DFT results

monoclinic Mg<sub>3</sub>Cd<sub>3</sub>S<sub>2</sub>Te<sub>4</sub> (Pm, no. 6) was studied in PET-OMat-S+D3(BJ) (machine-learned potential) (remark: without LO-TO splitting), where its highest-frequency Γ mode without LO–TO splitting equals 360 1/cm. monoclinic KRb3Cs2I6 (No. 12) was studied in r²SCAN+rVV10, where its u<sub>rms</sub>(K) along a at 298 K equals 0.201 Å, its b-axis RMS displacement of K at 298 K equals 0.207 Å, its root-mean-square displacement of potassium along the c axis at 298 K equals 0.209 Å, its u<sub>rms</sub>(I) along a at 298 K equals 0.197 Å, its b-axis RMS displacement of I at 298 K equals 0.197 Å and its root-mean-square displacement of iodine along the c axis at 298 K equals 0.196 Å. cubic MoNaCs<sub>2</sub>Br<sub>6</sub> (Fm-3m, no. 225) was studied in r²SCAN+U+rVV10, where its heat of formation equals -1.6 eV per atom. Within MS-B86bl, a neutral missing Sc atom in tetragonal ScSbO<sub>4</sub> (I4<sub>1</sub>md, no. 109) (24-atom cell, from the pure elements) (remark: doubtful: it includes the strain energy of another functional's geometry) is found to have a formation energy of 14.0 eV. Within HSE06, rhombohedral GaPtCa<sub>2</sub>O<sub>6</sub> (R-3, no. 148) (at 12 GPa) is found to have a lowest zone-center optical phonon frequency (negative if imaginary) of 74.64 1/cm. The (110) surface of zinc-blende GeSi (F-43m) (ending in GeSi over GeSi, from the bulk band edges) was studied in HSE06, where its E<sub>vac</sub> − E<sub>VBM</sub> equals 5.1 eV. Within PBE+D3, NaTl-type InLi is found to have a volume of 19 Å3/atom. Measurements on it find a volume of 19.53 Å³/atom (diffraction). alpha-thorium dicarbide was studied in r²SCAN, where its incompressibility equals 124 GPa.